[r²SCAN] Mg₂Au₈Sb (space group C2/m, No. 12): mean Bader basin volume (Mg) = 5.5 Å³, mean Bader basin volume (Au) = 21.2 Å³, mean Bader basin volume (Sb) = 19.8 Å³
[r²SCAN] Co₄NiPt (space group P6/mmm, No. 191): volume = 11.8 Å³ per atom
[HSE06 with spin–orbit coupling] W2SeS3 (space group Pm): undoped conductivity over relaxation time (900 K) = 0.0012 ×10¹⁸ per Ω m s
[r²SCAN] La2NiPdSb2 (space group P-6m2): quadrupole coupling size (Ni) = 14.8 MHz, highest NQR line (Ni) = 7.39 MHz, field gradient Vzz (Pd) = 15.7 ×10²¹ V/m², field gradient's asymmetry (Pd) = 0.00, quadrupole coupling size (Pd) = 250 MHz, highest NQR line (Pd) = 75.0 MHz
[r²SCAN] ZrSnSiO₆ (space group P2/c, No. 13): density = 5.22 g/cm³, energy above competing phases = 46 meV/atom, cohesive energy = 6.27 eV/atom
[r²SCAN shifted to the HSE06 gap] Rb₂Pd₃S₄ (space group Fmmm, No. 69): refractive index at long wavelengths = 2.49, electronic permittivity = 6.21, refractive index at 589 nm = 2.83, birefringence at long wavelengths = 0.013, birefringence at 589 nm = 0.183, onset of direct absorption at 1 per μm = 2.34 eV
[HSE] MgPb₃SnSe₅ (space group R3m, No. 160): calculated smallest direct gap = 0.596 eV, hole mass (harmonic mean over directions) = 0.145 m_e
[r²SCAN] Cu₆VWSe₈ (space group F4̄3m, No. 216): mean Bader basin volume (Cu) = 14.6 Å³, mean Bader basin volume (V) = 10.4 Å³, mean Bader basin volume (W) = 15.5 Å³, mean Bader basin volume (Se) = 30.1 Å³
[r²SCAN+U] KYbFeO₃ (space group Cmcm, No. 63): magnetisation = 0.35 T
[r²SCAN+rVV10] Pnma PtSi(101) on F-43m BP(110): shortest distance across = 2.04 Å, interface dipole = -0.15 eV
[r²SCAN] Hf2RuPt (space group Cmcm): colour CIELAB (L*) = 77, colour CIELAB (a*) = 1, colour CIELAB (b*) = 5, colour CIELAB (C*) = 5
[r²SCAN] Pu₃O₅N (space group C2/c, No. 15): site moments (N) = -0.41 μB
[r²SCAN with HSE06 band edges] LiNbO3-type zinc metatitanate, Al substitutional on Zn (remark: further charges may be stable): transition level above valence band (+1/0) = 3.81 eV, transition level below conduction band (+1/0) = 0.76 eV
[r²SCAN] ScPt2Si2 (space group C2/m): interband ε2 (0.5 eV) = 28, interband ε2 (0.75 eV) = 30, interband ε2 (1 eV) = 30, interband ε2 (1.25 eV) = 26, interband ε2 (1.5 eV) = 19, interband ε2 (2 eV) = 15
[GGA-PBEsol] VNO (space group P2₁/c, No. 14), fixed NbNO cell: mean distance to the nearest neighbour = 1.786 Å, mean distance from the V site to its 7 nearest neighbours = 2.106 Å
[optB86b-vdW] delafossite copper gallium oxide (remark: without LO-TO splitting): highest zone-center phonon = 693 cm⁻¹; vs experimental value: highest zone-centre phonon = 729 cm⁻¹ (rhombohedral delafossite, Raman spectroscopy)
[HSE] C₃H₃InO₆ (indium formate) (space group P6₃, No. 173), N substitutional on O, 6c site (0.02, 0.58, 0.76): transition level above valence band (+1/-1) = 3.66 eV, transition level below conduction band (+1/-1) = 3.15 eV
[SOGGA] CaCuSi₂ (space group P6₃/mmc, No. 194): lowest optical phonon at the zone centre (negative if imaginary) = 73.63 cm⁻¹
[HSE] MgFeRhO₄ (space group P4₁22, No. 91): calculated least direct gap = 2.77 eV
[DFT-LDA] Nb3Pb2 (space group P4/mbm) (remark: doubtful: it includes the strain energy of another functional's geometry): formation energy = 0.42 eV per atom
[r²SCAN+rVV10] Bi₂AsS₂ (space group C2/m, No. 12), temp. 300 K: frequency below which heat is carried in 100 nm grains (50%) = 41 cm-1, frequency below which heat is carried in 100 nm grains (90%) = 92 cm-1
[HSE] SrAl₂O₄ (strontium aluminate) (space group P6₃22, No. 182), fixed BaAl₂O₄ cell: calculated smallest direct gap = 5.136 eV; vs experimental value: unstrained SrAl2O4 (P21): band gap = 6.5 eV
[r²SCAN] LaBiO₃ (space group R3c, No. 161), temperature: 300: lattice thermal conductivity along c at 300 K by the Boltzmann equation in r2SCAN = 2.24 W/(m K)
[HSE] cubic zinc sulphide, S vacancy neighboring a Cl substitutional on S: binding energy (positive if they attract) (Cl_S(+1) + v_S(+2) → Cl_S–v_S(+3)) = -0.85 eV, binding energy (positive if they attract) (Cl_S(+1) + v_S(0) → Cl_S–v_S(+1)) = 0.20 eV
[r²SCAN+rVV10 with HSE06 band edges] Te2SO7 (space group Pmn21), C on O's site, site 4b at 0.24 0.91 0.87, in the growth that favours it most (remark: further charges may be stable): formation energy with Fermi level in mid gap = 4.12 eV
[r²SCAN] Ba₃Lu₂O₅Se (space group P4/mmm, No. 123): energy above hull = 0.0 meV/atom, cohesive energy = 6.08 eV/atom, density = 7.10 g/cm³
[r²SCAN] YScMg₂ (space group R3̄m, No. 166): shear modulus = 22 GPa, Young's modulus = 56 GPa
[r²SCAN] BaSrCu₃AmO₇ (space group Pmm2, No. 25): formation energy = -1.97 eV per atom
[GGA-PBEsol] TiW₆ (space group R3̄m, No. 166), Ta substitutional on Ti, 1/4 substitution (remark: doubtful): substitution energy = 0.17 eV
[r²SCAN+rVV10] Mo₂C (110)–Ca (001) interface: work of separation = 2.37 J/m², work of adhesion (at most twice the metal's surface energy) = 1.10 J/m², contact angle = 0 degrees, spacing = 1.84 Å
[r²SCAN] MnNi₂Ge₃ (space group Cmmm, No. 65): plasma frequency = 4.05 eV, rms Fermi velocity = 4.07 ×10⁵ m/s, resistivity times mean free path = 13.8 ×10⁻¹⁶ Ω m², lowest plasma frequency = 2.24 eV, highest plasma frequency = 6.04 eV, resistivity times mean free path along best axis = 6.88 ×10⁻¹⁶ Ω m²
[HSE] Cu2CdSiS4 (space group Pmn21), S 2p3/2 core level: binding energy from the valence band top = 161.36 eV